First-principles data

Compound  Space group  System  Functional  Remark  Result  observed
orthorhombic AlGeSc  Cmcm, no. 63  -  DFT (r2SCAN)  -  interband contribution to ε_2 at 3 eV 18; interband contribution to ε_2 at 5 eV 12  -
anatase O₂Ti  -  migration of the platinum interstitial, doubly positive  DFT (r2SCAN)  -  3D migration barrier 1.69 eV  -
rhombohedral AsBa₂GaPd₆  R3̄m, no. 166  uniaxial strain ε = -0.5% along [0001]  DFT (r2SCAN)  -  volume per atom 21.9 A^3/atom  -
monoclinic Na₂O₆OsTl₃  C2/m, no. 12  -  DFT (r2SCAN)  -  mean-field critical temperature 243 K; Weiss constant θ 243 K; total magnon bandwidth W_mag 235 meV  -
monoclinic Br₃HgMn  C2/m, no. 12  -  r²SCAN+U+rVV10  -  density-of-states mass of conduction electrons 2.0 m₀; CB effective density of states at 300 K 7.3e+19 cm⁻³; separation between the lowest conduction band and the next one of the same spin 0.28 eV; hole effective mass m_h* 3.3 m₀; density-of-states mass m_d* for holes 6.0 m₀; 300 K effective density of valence-band states N_V 3.7e+20 cm⁻³  -
hexagonal Ag₂F₆Hf  P6̄2m, no. 189  for T = 300 K  DFT (r2SCAN)  -  3rd-order/2nd-order force ratio in percent for thermal displacements with classical statistics 17; percent 4-phonon contribution to τ⁻¹ of heat-carrying phonons 23; percent of lattice heat conduction due to interband phonon tunneling 25  -
Mg2MnTe3  Cc  -  r²SCAN+rVV10  -  Mn-site V_zz -0.098 ×10²¹ V/m²; quadrupole asymmetry parameter for manganese 0.57; magnitude of e²qQ/h at the Mn site 0.781 MHz; max. NQR freq. (Mn) 0.222 MHz  -
orthorhombic Dy₃GaO₆  Cmc2₁, no. 36  wavelength: 213, thickness: 1200, diameter: 40, bias: 3, gap: G0W0, bands: semilocal  a photodiode's simulation (drift-diffusion, with G0W0's gap and AMSET on r²SCAN's bands)  for evenly absorbed light, since the calculation absorbs none  photodiode f_3dB 2.53 GHz; saturation photocurrent per unit area 1162.9 A/cm²  -
monoclinic AsIn₃Te₃  Cm, no. 8  -  r²SCAN + SOC  The undoped crystal's own electrons and holes change the coefficient by 10 μV/K or more up to 10¹⁸ per cm³ at 300 K, up to 10¹⁹ at 600 K and up to 10²⁰ at 900 K, and the second set's often at heavier doping and lower temperature too. Those values, of which some even have their sign reversed, hang on the gap, and on giving electrons and holes the same relaxation time. r2SCAN usually makes a gap too narrow. HSE06 gives these bands a gap of 0.37 eV  thermopower of the undoped material at 300 K assuming DOS-proportional scattering -170 μV K⁻¹; thermopower of the undoped material at 600 K assuming DOS-proportional scattering -99 μV K⁻¹; thermopower of the undoped material at 900 K assuming DOS-proportional scattering -79 μV K⁻¹  -
trigonal EuLaPd₂Sb₂  P3̄m1, no. 164  -  DFT (PBEsol)  -  magnetic moment per atom 1.11 μB per atom  -
trigonal BaO₆PtRu  P312, no. 149  -  DFT (r2SCAN)  -  phonon free energy F_ph(50 K) 62 meV/atom; phonon free energy F_ph(100 K) 60 meV/atom; phonon free energy F_ph(200 K) 49 meV/atom; phonon free energy F_ph(298 K) 29 meV/atom; phonon free energy F_ph(600 K) -66 meV/atom; phonon free energy F_ph(1000 K) -247 meV/atom  -
orthorhombic K₃Se₂Te₂V  Fmm2, no. 42  -  r²SCAN+rVV10  -  hole effective mass along the b axis 0.45 m₀; c-axis hole mass m_h,c 0.83 m₀; m*_h,a 2.2 m₀  -
monoclinic Ca₈Ga₂Sn  C2/m, no. 12  -  DFT (r2SCAN)  -  Ga-site V_zz -3.94 ×10²¹ V/m²; quadrupole asymmetry parameter for gallium 0.63; magnitude of e²qQ/h at the Ga site 16.3 MHz; max. NQR freq. (Ga) 8.65 MHz  -
Pt2Au2Zn3  C2/m  -  DFT (r2SCAN)  -  Pt-5d N(E_F) per eV per Pt atom 0.20; Au-5d N(E_F) per eV per Au atom 0.051; Zn-3d N(E_F) per eV per Zn atom 0.007  -
orthorhombic AlAu₆Mg₅  Immm, no. 71  -  DFT (r2SCAN)  -  Au 5d electron count per atom (filled states) 9.8; centroid of the occupied Au 5d PDOS (E_F = 0) -5.24 eV; Al 3p electron count per atom (filled states) 2.9; centroid of the occupied Al 3p PDOS (E_F = 0) -4.24 eV  -
O1-CoO₂  P3̄m1, no. 164  -  r²SCAN+U+rVV10  -  first moment of the normalized cobalt partial phonon density of states 348 cm^-1; first moment of the normalized oxygen partial phonon density of states 510 cm^-1  -
amorphous Ga26Ge25Se49  -  -  r²SCAN+rVV10  a learned potential made the glass  density 4.87 g/cm3  -
Ra4Mn3AmO12  R-3m  -  r²SCAN+U shifted to the HSE06 gap  -  optical absorption edge at 1 μm⁻¹ (direct transitions only) 2.94 eV; computed excess of the optical onset over the energy gap 0.14 eV; optical absorption edge at 10 μm⁻¹ (direct transitions only) 3.58 eV; direct contribution to the absorption coefficient at 589 nm 0.00 per μm; photovoltaic efficiency limit of a 0.5 μm film from direct optical transitions 3.1 %  -
TiNbIrPt  Pmmm  -  DFT (r2SCAN)  -  Ti-3d N(E_F) per eV per Ti atom 1.38; Nb-4d N(E_F) per eV per Nb atom 1.16; Ir-5d N(E_F) per eV per Ir atom 0.41; Pt-5d N(E_F) per eV per Pt atom 0.25  -
tetragonal CaCu₄Si₂  I4/mcm, no. 140  -  DFT (r2SCAN)  -  Ca-site V_zz 4.63 ×10²¹ V/m²; quadrupole asymmetry parameter for calcium 0.00; magnitude of e²qQ/h at the Ca site 4.56 MHz; max. NQR freq. (Ca) 0.978 MHz; Cu-site V_zz -2.45 ×10²¹ V/m²; quadrupole asymmetry parameter for copper 0.29  -
P2₁/c La₂Si₂O₇(011)/P4̄m2 AlGaAs₂(112) [zincblende (110)] heterojunction  -  -  r²SCAN+rVV10 with HSE06 band edges  -  VBM of La₂Si₂O₇ relative to AlGaAs₂ -2.67 eV; CBM of La₂Si₂O₇ relative to AlGaAs₂ 2.53 eV  -
hexagonal CuNbS₂  P6₃/mmc, no. 194  -  r²SCAN shifted to the HSE06 gap  -  refractive index in the long-wavelength limit 3.59; optical dielectric constant 12.9; real part of the complex refractive index at 589 nm 4.18; long-wavelength refractive-index anisotropy 0.475; birefringence (λ = 589 nm) 0.321; optical absorption edge at 1 μm⁻¹ (direct transitions only) 1.37 eV  -
orthorhombic HLiTe  Pmc2₁, no. 26  (100)-plane biaxial strain: +0.75%  rev-vdW-DF2  -  volume per atom 23.0 A^3/atom  -
HAlO2  R3m  -  SCAN+rVV10  -  volume per atom 7.7 A^3/atom  HAlO2 (Pnma): volume 7.37 Å³/atom (diffraction)